Simulation summary

CsSrNbS4 (P21/m); r2SCAN+rVV10; volume: 30.9 Å^3/atom
Zr7Sc2N10 (R-3m, #166); r2SCAN; volume: 12.1 Å^3/atom
YbCs3Br6 (P42/m, #84); r2SCAN+rVV10; volume: 37.2 Å^3/atom
Ga3Al3Pt2Co4 (Pmmm, #47), superlattice with a 1 + 1 repeat; SevenNet-0 (machine-learned potential) (remark: doubtful: it relaxed to a cell whose proportions differ from the given one's by over 8%); volume: 12.9 Å^3/atom
Mg2ScWO6 (R3), R3 order with 100% unlike pairs; PBEsol; volume: 10.9 Å^3/atom
ordered Cs1.5K0.5S (P-4m2, #115); r2SCAN; volume: 42.9 Å^3/atom
Ti4MoNi (P4/mmm); PBEsol; volume: 14.9 Å^3/atom
AuCoMn2 (P4/mmm, #123); r2SCAN; volume: 14.2 Å^3/atom
LaZn2S3 (P-3m1, #164); r2SCAN; volume: 19.3 Å^3/atom
half-Heusler PdMgSb; r2SCAN; volume: 20.8 Å^3/atom
Al3GaN3P (Amm2, #38), -0.5% axial strain in the [010] direction; r2SCAN; volume: 12.7 Å^3/atom
NbCrN2 (Cm, #8); MACE-MPA-0 (machine-learned potential); volume: 9.8 Å^3/atom
SnNi12B5 (Immm, #71); r2SCAN; volume: 9.6 Å^3/atom
AgBaS2 (P4/mmm, #123); HSE06; volume: 26.1 Å^3/atom
ULi5O6 (C2/m, #12); r2SCAN; volume: 9.6 Å^3/atom
YAl2 (yttrium dialuminide) (P6/mmm, #191); r2SCAN-L; volume: 20.6 Å^3/atom
ZrFr2Te3O12 (R-3m, #166); r2SCAN; volume: 15.6 Å^3/atom
Cu2SrBS4 (I-42m, #121); r2SCAN; volume: 17.5 Å^3/atom
α-bismuth octaborate; r2SCAN; volume: 12.1 Å^3/atom; vs lab value: volume 11.91 Å³/atom (293 K, diffraction)
AlVO4 (F-43m); LDA; volume: 20.6 Å^3/atom
BiTaTi2 (P4/mmm, #123); r2SCAN; volume: 18.8 Å^3/atom
MoCaRa2O6 (Fm-3m, #225); r2SCAN; volume: 15.3 Å^3/atom
Ag12Au3Sn (P4/mmm); r2SCAN; volume: 17.7 Å^3/atom
AlTiBr6 (R-3, #148); r2SCAN; volume: 26.1 Å^3/atom